DFT results

TaNb₂N₃ (P6̄m2); DFT-PBEsol; E_form: -1.33 eV atom⁻¹
ruthenarsenite (ruthenium arsenide); DFT (r2SCAN); E_form: -0.31 eV atom⁻¹
MnMoF₆ (R3̄); DFT-PBE; E_form: -2.40 eV atom⁻¹
B2 cesium chloride; r2SCAN+rVV10; E_form: -2.34 eV atom⁻¹ [experiment: formation enthalpy -442.9 kJ/mol (compiled standard enthalpy)]
YbMnSi (P4/nmm); DFT (r2SCAN); E_form: -0.58 eV atom⁻¹
PrCo₄B (P6/mmm); DFT-PBE; E_form: -0.19 eV atom⁻¹
Ta6GaSn (Pm-3); DFT (r2SCAN); E_form: -0.09 eV atom⁻¹
Cs₂HfTe₃ (C2/c), no spin; DFT-PBE; E_form: -1.04 eV atom⁻¹
PdAg₃ (I4/mmm); DFT (r2SCAN); E_form: -0.07 eV atom⁻¹
barium tellurite (P2₁/m); DFT-PBE; E_form: -1.92 eV atom⁻¹
La₄Mg₂PtGe₃ (Immm); DFT-PBE; E_form: -0.78 eV atom⁻¹
K₂ZnTe₂ (Ibam); DFT (r2SCAN); E_form: -1.05 eV atom⁻¹
RbGdO₂ (R3̄m); DFT (r2SCAN); E_form: -2.86 eV atom⁻¹
HfNCl (R-3m); HSE06+D3; E_form: -2.07 eV atom⁻¹
Hf₂TaN₄ (C2/m); DFT (r2SCAN); E_form: -1.67 eV atom⁻¹
LiSc2MoC2 (P-6m2); DFT (r2SCAN); E_form: -0.39 eV atom⁻¹